[rVV10] perovskite KCoF3 (Pm-3m): spin moment of Co = 2.48 μB; vs measured: ordered moment 3.33 μB (powder, for Co, neutron diffraction)